Simulation summary

ThTe5 in Cmcm | r²SCAN+rVV10 | formation energy from the elements: -0.66 eV atom⁻¹
GaSb grown at 400 °C (anion share 0.6) with Zn at a doping level of 10^18.87 cm⁻³ | r²SCAN (remark: in holes, at the solubility limit) | log10 of the doping limit in cm⁻³: 20.58
galena (lead(II) sulfide), at 3 GPa | LAK | volume per atom: 27.0 Å³ per atom; vs measured: PbS (Fm-3m) at ambient pressure: volume 25.86 Å³/atom (120 K, diffraction)
Cu3Au-type LiAu3 (1 1 1) surface | GGA-PBE | WF: 4.63 eV
distrontium cuprate (0 0 1) surface in Immm, 19.1 Å film | PBE+D3 | theoretical bandgap energy: 0.00 eV; vs measured: bulk Sr2CuO3 (single-chain cuprate, Immm): band gap 1.5 eV
BaMg3SiN4 in I41/a | r²SCAN | theoretical bandgap energy: 2.88 eV; vs measured: BaMg3SiN4 (P-1): band gap 4.0 eV (approximate)
lanthanum oxide hydroxide in P21 | r²SCAN | formation energy from the elements: -2.78 eV atom⁻¹
MoIrSi in Pnma | r²SCAN | D_calc: 12.35 g/cc | energy above the convex hull of competing phases: -35 meV atom⁻¹ | cohesion energy: 6.37 eV atom⁻¹ | density of states at the Fermi level: 0.27 per eV per atom
Cs3Zn4Sb5O18 in C2 | r²SCAN+rVV10 | D_calc: 4.94 g/cc | cohesion energy: 4.15 eV atom⁻¹
NaGe2N3 in Cmc21 | r²SCAN | D_calc: 4.78 g/cc | energy above the convex hull of competing phases: -124 meV atom⁻¹ | cohesion energy: 4.21 eV atom⁻¹
Pd3InH in Pm-3m | r²SCAN | lowest principal value of ρe-ph at 300 K from the r2SCAN functional: 14.34 uOhm cm
tetragonal Rb2KInF6 | r²SCAN, of the electrons alone, at long wavelengths | optical index n: 1.426 | optical birefringence: 0.008